DFT results

Within DFT (r2SCAN), Ga2Ti5N3 [R-3m, no. 166] is found to have a volume of 12 Å³/atom.
Within DFT (r2SCAN), W4Cr [I4/mmm, no. 139] is found to have a volume of 15 Å³/atom.
Ca3VO4 [Cmmm, no. 65] was studied in PBEsol+U (remark: not the ground state), where its volume equals 13 Å³/atom.
Pb3S2BrCl [Cm, no. 8] was studied in PET-OMat-S (machine-learned potential), where its volume equals 34 Å³/atom.
Within DFT (r2SCAN), TiV4W5 [P4/mmm, no. 123] is found to have a volume of 15 Å³/atom.
Yb3InC [Pm-3m] (-1.5% uniaxial strain along [111]) was studied in GAM, where its volume equals 26 Å³/atom.
Within DFT (r2SCAN), Zr2Co2Ge [C2/c, no. 15] is found to have a volume of 16 Å³/atom.
Si7C [P-4m2, no. 115] was studied in optB88-vdW, where its volume equals 18 Å³/atom.
Within r2SCAN+rVV10, InGa7O11F2 [C2/m] is found to have a volume of 11 Å³/atom.
scandium(III) telluride (Sc2Te3) [Fddd, no. 70] (+1.5% biaxial strain in the (100) plane) was studied in vdW-DF2, where its volume equals 34 Å³/atom. Experiment gives unstrained Sc2Te3 (Fddd) a volume of 29.41 Å³/atom (298 K, diffraction).
Within HSE03, CuAgSn [R-3m, no. 166] is found to have a volume of 20 Å³/atom.
PbCd4O5 [I4/m, no. 87] was studied in DFT (r2SCAN), where its volume equals 14 Å³/atom.
A random alloy of BaNbxTi1−xO3 (x = 0.75) [Pm-3m, no. 221] was studied in DFT (r2SCAN), where its volume equals 14 Å³/atom.
Ba2PtIrSb2 [P-6m2, no. 187] was studied in DFT (LDA), where its volume equals 28 Å³/atom.
Within DFT (r2SCAN), magnesium aluminum oxide (MgAl2O4) [Pnma, no. 62] is found to have a volume of 10 Å³/atom. As measured, MgAl2O4 (Fd-3m) has a volume of 9.87 Å³/atom (diffraction).
CuTaF8 [P21/m, no. 11] was studied in r2SCAN+rVV10, where its volume equals 14 Å³/atom.